Computed values

## LiSiON [Pnma]
HSE06 results
computed band gap: 6.7 eV

## AgRbO [P4/nmm]
PBE0@PBE results
computed band gap: 2.3 eV

## TiSi$_{3}$Se$_{4}$S$_{4}$ [P$\bar{4}$]
vdW-DF-cx results
computed band gap: 1.0 eV

## ordered Mg$_{0.5}$Zn$_{0.5}$O [R$\bar{3}$m], +1.6% uniaxial strain along [1-100]
PBEsol results
computed band gap: 2.5 eV
measured: Mg0.5Zn0.5O (alloy, P63mc): band gap 4.5 eV (film)

## AuCu3-type YIn3 [Pm-3m], +1.5% biaxial strain in the (001) plane
r2SCAN results
computed band gap: 0.0 eV
measured: unstrained YIn3 (L1_2, Pm-3m): band gap 0 eV (a metal, no gap)

## Hf$_{2}$Pr$_{2}$O$_{7}$ pyrochlore
HSE06 results
remark: 4f levels left out
computed band gap: 5.7 eV

## ordered Cs$_{0.25}$Rb$_{0.75}$H [Pm$\bar{3}$m]
PBEsol results
computed band gap: 2.2 eV

## wurtzite cadmium sulfide [P6$_{3}$mc], +1.5% biaxial strain in the (0001) plane
PBE0@PBE results
computed band gap: 2.8 eV
measured: unstrained CdS (wurtzite, P63mc): band gap 2.42 eV (at Γ)

## CaNi4In [F-43m]
r2SCAN results
computed band gap: 0.0 eV

## rock-salt strontium sulfide [Fm$\bar{3}$m], +1.2% biaxial strain in the (001) plane
PBE0@PBE results
computed band gap: 4.2 eV
measured: unstrained SrS (Fm-3m): band gap 4.32 eV (an indirect gap, at an unstated temperature)

## tetragonal Cu$_{2}$BaS$_{2}$
PBEsol results
computed band gap: 0.4 eV
measured: Cu2BaS2 (phase not stated): band gap 2.3 eV

## RbNa2AuO2 [Pnnm]
HSE06 results
computed band gap: 3.5 eV

## PtTeCl [P$\bar{1}$]
HSE06 results
computed band gap: 1.1 eV

## AlN [F-43m], +2% uniaxial strain along [001]
PBEsol results
computed band gap: 3.1 eV
measured: unstrained AlN (zincblende, F-43m): band gap 5.4 eV (0 K)

## CaYAlO4 [C2/m]
r2SCAN results
computed band gap: 4.2 eV

## BiInPd$_{3}$Se$_{2}$ [R$\bar{3}$m]
r2SCAN results
computed band gap: 0.0 eV